Simulation summary

| formula | space group | case | method | formation enthalpy [eV atom⁻¹] | expt. |
|---|---|---|---|---|---|
| Pd$_5$Ca | P6/mmm | - | DFT (PBEsol) | -0.34 | - |
| Na2WO4 | Pbcn | - | r²SCAN+rVV10 | -2.31 | Na2WO4 (Fd-3m): formation enthalpy -1542 kJ/mol (298 K, Kubaschewski's thermochemical tables) |
| ordered Mg$_{0.25}$Cd$_{0.75}$O | Pm$\bar{3}$m | - | DFT (PBEsol) | -1.43 | - |
| chalcopyrite ZnSiSb$_2$ | - | - | r2SCAN meta-GGA | -0.03 | - |
| SnCaF$_6$ | R$\bar{3}$ | - | r²SCAN+rVV10 | -3.35 | - |
| ordered Cd$_{0.75}$Hg$_{0.25}$S | P$\bar{4}$3m | - | PET-OMAD-S (machine-learned potential) | -0.52 | - |
| Au$_4$Mg$_2$Na | I4/mmm | - | r2SCAN meta-GGA | -0.45 | - |
| BeOsY | P4/nmm | no spin | DFT (PBE) | -0.18 | - |
| HfAs | P$\bar{6}$m2 | - | r²SCAN+rVV10 | -1.05 | - |
| RbCsSe | P4/nmm | - | DFT (PBEsol) | -1.05 | - |
| AlZnSbSe | Pmn2$_1$ | - | HSE06 hybrid DFT | -0.55 | - |
| SnNiNa | Cmcm | - | r2SCAN meta-GGA | -0.10 | - |